Computed values

At the LDA level, USbTe (P4/nmm) shows a calculated band gap of 0.00 eV. Measurements on it find a band gap of 0 eV (a metal, no gap).
At the HSE06 with spin–orbit coupling level, n-type conduction in BaO2 (C2/c) shows a Seebeck coefficient at 300 K (doping 1e+18 per cm³) of -530 μV/K, a Seebeck coefficient at 300 K (doping 1e+19 per cm³) of -334 μV/K, a Seebeck coefficient at 300 K (doping 1e+20 per cm³) of -152 μV/K and a Seebeck coefficient at 300 K (doping 1e+21 per cm³) of -44 μV/K.
At the r²SCAN level, SnCr2Na2S6 (C2/m) shows an energy above hull of 0.0 meV/atom, a cohesive energy of 3.82 eV/atom, a density of 3.42 g/cm³ and a formation energy with spin-orbit coupling of -1.076 eV/atom.
At the r2SCAN+rVV10 level, Sn2PaRb3S6 (C2/m) shows a calculated least direct gap of 1.32 eV and a calculated band gap with spin-orbit coupling of 1.14 eV.
At the r2SCAN shifted to the HSE06 gap level, ThPd2Ba3O9 (P-3m1) shows a refractive index at long wavelengths of 2.66, an electronic permittivity of 7.09, a refractive index at 589 nm of 3.08, a birefringence at long wavelengths of 0.010, a birefringence at 589 nm of 0.110 and an onset of direct absorption at 1 per μm of 1.83 eV.
According to r²SCAN, MgIrNiGa (F-43m) has a density of states within about 0.4 eV of the Fermi level of 0.382 states/eV per atom.
According to r²SCAN, SnBi2Ag3Se6 (C2/m) has a mean Bader charge (Ag) of 0.40 e, a mean Bader charge (Bi) of 1.10 e, a mean Bader charge (Sn) of 1.04 e and a mean Bader charge (Se) of -0.74 e.
At the r2SCAN+rVV10 level, Te3Se (Im-3m) shows a permittivity at 633 nm (ε1) of -33 and a permittivity at 633 nm (ε2) of 3.5.